Values from experiment

Experiments find that C5H4ON2Cl2 (Cmce, 112 atoms per cell, 100 K, diffraction) has a conventional cell volume of 1400 Å³. Experiments find that Pr2Zr2O7 (pyrochlore, Fd-3m, Z = 8) has a conventional cell volume of 1220 Å³. Experiment gives LiMo2AsO9 (Pmmn, 26 atoms per cell, 298 K, diffraction) a conventional cell volume of 369 Å³. Experiment gives Zr2CS (P63/mmc, Z = 2, diffraction) a conventional cell volume of 121 Å³.